First-principles data

compound & symmetry & system & functional & remark & result & experiment \\
\hline
K2CaCuCl5 & Cmc2_1 & - & r2SCAN+rVV10 & - & energy above the convex hull 11 meV atom⁻¹; cohesive energy (E_coh) 3.74 eV atom⁻¹; mass per unit volume 2.64 g cm⁻³ & - \\
Cu2In2SiS6 & Cc & - & r2SCAN & - & enthalpy of formation -0.6 eV atom⁻¹ & - \\
K3Ga3S3Te2Se & P31m & - & rVV10 & - & density of electronic states g(E) within roughly 0.4 eV on either side of the Fermi level 0.785 states/eV per atom & - \\
glassy SiSbSe (atomic ratio Si:Sb:Se = 15:15:70) & - & - & r2SCAN+rVV10 & a learned potential made the glass & average Born dynamical charge of antimony 2.77 e; average Born dynamical charge of selenium -1.13 e; average Born dynamical charge of silicon 2.36 e & - \\
ZnIn4Ga5 & C2 & - & r2SCAN & - & rigidity modulus 11.0 GPa; tensile modulus 30.9 GPa; negative ratio of transverse to axial strain 0.40; mass per unit volume 6.84 g cm⁻³; bulk modulus 50.4 GPa; universal elastic anisotropy (A_U) 2.8 & - \\
ScWP2 & P6_3mc & - & r2SCAN+rVV10 & - & atomic volume 16 Å³/atom & - \\
HfTi3Mo2Pt2 & I4mm & +2.4% biaxial strain in the (110) plane, other dimensions held & PBEsol & without LO-TO splitting & highest Γ-point phonon frequency 275 1/cm & - \\
In & R-3m & - & r2SCAN & - & principal component of the electric field gradient at the indium site -11.1 ×10²¹ V/m²; asymmetry parameter η of the In EFG tensor 0.00; abs(C_Q) for In 208 MHz; highest NQR transition frequency for In 34.6 MHz & In (I4/mmm): quadrupole coupling = 45.24 MHz (for In, for ¹¹⁵In, at 4.2 K, by nuclear quadrupole resonance, on a polycrystal) \\
VCo5 & Cmmm & - & r2SCAN & - & interband imaginary permittivity ε″ at 3 eV 29; interband imaginary permittivity ε″ at 5 eV 5.3 & - \\
GdCo4B & P6/mmm & - & r2SCAN & - & net magnetic moment μ 0.4 μB per atom & saturation moment per atom = 0.542 μB (CeCo4B type, 4.2 K) \\
Ta2Nb3Al & Cmmm & - & r2SCAN & - & calculated band-gap energy (incl. SOC) 0.00 eV & - \\
Si2H2Cl4 & P21/c & - & LAK & doubtful: it includes the strain energy of another functional's geometry & enthalpy of formation -0.9 eV atom⁻¹ & - \\
K2PdBr4 & P4/mmm & - & r2SCAN + spin-orbit coupling & The undoped crystal's own electrons and holes change the coefficient by 10 μV/K or more up to 10¹⁸ per cm³ at 900 K, and the second set's often at heavier doping and lower temperature too. Those values hang on the gap, and on giving electrons and holes the same relaxation time. r2SCAN usually makes a gap too narrow. HSE06 gives these bands a gap of 2.42 eV & undoped Seebeck coefficient at 900 K -632 μV/K & - \\
Sc2TiRu3 & P4/mmm & - & r2SCAN & - & reflectance at a wavelength of 450 nm 49 %; reflectance at a wavelength of 550 nm 51 %; reflectance at a wavelength of 633 nm 50 %; reflectance at a wavelength of 650 nm 49 % & - \\
SrPbCl4 & I4_1/amd & - & r2SCAN+rVV10 & - & enthalpy of formation -2.2 eV atom⁻¹ & - \\
VFeCoAg & Pmmm & - & LDA & doubtful & enthalpy of formation 0.2 eV atom⁻¹ & - \\
amorphous Ge47Se53 & - & - & r2SCAN+rVV10 & a learned potential made the glass; this method failed its lab check; its conductivities tend to be low & vibrational thermal conductivity at 600 K in the Allen–Feldman model 0.199 W/mK & - \\
Rb2Na12Te7 & P-6 & - & r2SCAN+rVV10 & - & atomic volume 31 Å³/atom & - \\
Rb3KO2 & C2/m & - & r2SCAN+rVV10 & - & mean atoms-in-molecules (AIM) charge on Rb 0.75 e; mean atoms-in-molecules (AIM) charge on K 0.77 e; mean atoms-in-molecules (AIM) charge on O -1.51 e & - \\
Ti3CN2 & P4/nmm & - & MACE-MPA-0 (machine-learned potential) & - & polycrystalline shear modulus in the Voigt-Reuss-Hill approximation 185.7 GPa; VRH-averaged elastic modulus E 451.2 GPa; elastic tensor component C11 503.9 GPa; elastic tensor component C12 175.8 GPa; elastic tensor component C13 110.9 GPa; elastic tensor component C33 570.4 GPa & - \\
Ag2HgSI2 & Cmc2_1 & - & r2SCAN+rVV10 shifted to the HSE06 gap & - & calculated absorption onset energy minus bandgap 0.11 eV; energy at which direct absorption first reaches 10 per micrometre 3.48 eV; absorption coefficient at 589 nm from direct transitions 0.00 per μm; limiting efficiency of a 0.5-micrometre-thick solar cell based on the direct absorption spectrum 12.0 % & - \\
C19H15BiO4S & P-1 & - & r2SCAN+rVV10 & - & enthalpy of formation -0.1 eV atom⁻¹ & - \\
Ti2TaSn & P4/mmm & - & r2SCAN & - & enthalpy of formation -0.3 eV atom⁻¹ & - \\
RhIr2InB & P4/mmm & - & r2SCAN & - & N(E_F) 0.52 per eV per atom & - \\
SrIn6Sn2 & P-3m1 & - & r2SCAN & - & Re(ε) at 633 nm -32; imaginary part of the relative permittivity at 633 nm 28 & - \\
C7H8Cl3N4ORe & P-1 & - & r2SCAN+rVV10 & - & bulk modulus B 15 GPa & - \\
NaYGaSbO6 & Pc & - & r2SCAN+rVV10 & - & mass per unit volume 5.95 g cm⁻³; decomposition energy (negative if stable) 46 meV atom⁻¹; cohesive energy (E_coh) 5.27 eV atom⁻¹ & - \\
monoclinic WO3 & P2_1/c & S substituting for O, site 4e at 0.22 0.04 0.51, in the growth that favours it most & r2SCAN with HSE06 band edges & further charges may be stable & defect formation energy ΔH_D,q (q = +4, E_F = E_V) -7.58 eV; defect formation energy ΔH_D,q (q = +3, E_F = E_V) -4.88 eV; defect formation energy ΔH_D,q (q = +2, E_F = E_V) -2.78 eV & - \\
FeNi3 & C2/m & - & r2SCAN + spin-orbit coupling & - & μ₀M_spin 1.37 T & FeNi3 (Cu3Au type, Pm-3m): saturation magnetisation = 1.257 T (ordered, approximate) \\
K2ZrGe2O7 & C2/c & Al substituting for Zr & r2SCAN with HSE06 band edges & - & 300 K emission peak width (FWHM) for capture of a CBM electron by the 0 charge state 0.75 eV & - \\
Rb2LiVO4 & Cmc2_1 & - & r2SCAN & - & calculated E_g (direct) 4.44 eV & - \\
P63mc GaN(10-10) on I41/amd TaBO4(110) & - & - & r2SCAN+rVV10 with HSE06 band edges & - & hole barrier from GaN into TaBO4 2.88 eV; electron barrier from TaBO4 into GaN 0.79 eV & - \\